Compound  Space group  Case  Method  Remark  Result  measured
bixbyite Y2O3  -  migration of the O vacancy, doubly positive  CCSD(T) embedded in RPA+  not checked against measurements  energy barrier of the shortest elementary jump (2.92 Å) 1.01 eV  -
CaAu2ZnGa2  P-3m1, trigonal  -  DFT (r2SCAN)  -  volume per atom 19.4 Å3/atom  -
Mg2CdZnTe4  Cm, monoclinic  -  RS-DDH  -  calculated band gap 2.47 eV  -
CsTlPdS2  Cm, monoclinic  -  MACE-MPA-0 (machine-learned potential)  -  largest normal-mode wavenumber at the simulation cell's Brillouin-zone center 309.5 cm-1  -
CsAgMnTe2  Cmme, orthorhombic  -  r²SCAN+rVV10  -  E_above_hull 62 meV per atom; cohesion energy 3.21 eV per atom; mass per unit volume 5.44 g/cm³; SOC-corrected formation energy -0.724 eV per atom  -
Sr3Li2Mg2P4  P-3m1, trigonal  -  hybrid DFT (HSE06)  -  c13 25.89 GPa; c33 89.39 GPa; c44 43.21 GPa; Poisson's ratio (Voigt–Reuss–Hill average) 0.185; longitudinal wave velocity of the polycrystalline aggregate 5.985 km/s; transverse elastic wave velocity in the polycrystal 3.721 km/s  -
α-PbO2-type MnF2  -  -  hybrid DFT (HSE06)  -  high-frequency dielectric constant ε∞ 2.31; RI 1.52; birefringence 0.012; R (below Eg) 0.042; electronic polarizability volume 2.80 Å³ per formula unit  MnF2 (P42/mnm): size of the birefringence 0.029 (at 632 nm); MnF2 (rutile, P42/mnm): electronic permittivity 2.25 (single crystal, along c, infrared reflectivity), refractive index 1.476 (single crystal)
LaScNi2  R-3m, rhombohedral  -  DFT (r2SCAN)  -  enthalpy of formation -0.27 eV per atom  -
rhombohedral Sb2Te2Se(0001)/orthorhombic BiVO4(010) stack  -  -  r²SCAN+rVV10  -  work of separation 0.310 J/m²; minimum atom–atom distance between film and substrate 3.11 Å; dipole-induced potential shift at the interface -0.354 eV  -
Sc4SbS3  P63/mmc  -  DFT (r2SCAN)  -  bulk modulus B0 95 GPa  -
CaMgIn  I4/mmm  -  DFT (r2SCAN)  -  calculated band gap 0.00 eV  -
PbSi2CGe2  P3m1, trigonal  +2% biaxial strain in the (11-20) plane  DFT (r2SCAN)  without LO-TO splitting  highest optical phonon frequency at Γ 710 cm-1  -
C7H5BrN2S  P-1  -  hybrid DFT (HSE06)  -  calculated direct band gap 4.60 eV; calculated E_gap with SO coupling 4.55 eV  -
SrAgSeF  P4/nmm, tetragonal  (102) slab, AgF termination above Se, from the bulk band edges  hybrid DFT (HSE06)  -  VBM depth below vacuum 4.91 eV  -
FeIr5In4  P4/mmm, tetragonal  -  DFT (r2SCAN)  -  largest sphere-integrated spin magnetic moment 3.42 μB  -
BaSn3As3  R-3, rhombohedral  -  r²SCAN+rVV10  -  main component Vzz of the EFG tensor at Ba -6.62 ×10²¹ V/m²; Ba-site field-gradient asymmetry parameter 0.00; Ba quadrupolar coupling magnitude 37.8 MHz; position of the highest-frequency peak in the barium NQR spectrum 18.9 MHz; main component Vzz of the EFG tensor at Sn -5.68 ×10²¹ V/m²; Sn-site field-gradient asymmetry parameter 0.92  -
HgGa4Sb4Se  R3m, rhombohedral  Ge_Ga center (site 4 of 4), 1 in 16  DFT (LDA)  doubtful: it includes the strain energy of another functional's geometry  substitution energy 1.00 eV  -
Mg13TeS12  C2/m, monoclinic  H_i center  the study of a defect (r²SCAN, against HSE06's band edges)  -  E_f(defect) at EF = (EV + EC)/2 for the most favorable chemical potentials 1.75 eV  -
Sr2Ru3O8  C2/m  -  DFT (r2SCAN)  -  electron effective mass 8.80 m_e  -
HfFePdAl  F-43m, cubic  -  DFT (r2SCAN)  -  reflectivity (450 nm) 41 %; reflectivity (550 nm) 46 %; reflectivity (633 nm) 44 %; reflectivity (650 nm) 44 %  -
Hg2Ni2SF6  Fd-3m  -  r²SCAN+U  -  energy separation to the next valence band of the same spin 0.07 eV  -
RbK3P2O7  C222_1, orthorhombic  -  DFT (r2SCAN)  -  main component Vzz of the EFG tensor at Rb -3.12 ×10²¹ V/m²; Rb-site field-gradient asymmetry parameter 0.16; Rb quadrupolar coupling magnitude 10.1 MHz; position of the highest-frequency peak in the rubidium NQR spectrum 5.06 MHz; main component Vzz of the EFG tensor at P 6.83 ×10²¹ V/m²; P-site field-gradient asymmetry parameter 0.13  -
EuCu4Ga  Cmmm  -  DFT (r2SCAN)  -  net magnetization 0.00 μB per atom  -
Pd7Cu2Ag3  Fmmm, orthorhombic  -  DFT (r2SCAN)  -  main component Vzz of the EFG tensor at Cu -1.09 ×10²¹ V/m²; Cu-site field-gradient asymmetry parameter 0.06; Cu quadrupolar coupling magnitude 5.80 MHz; position of the highest-frequency peak in the copper NQR spectrum 2.90 MHz  -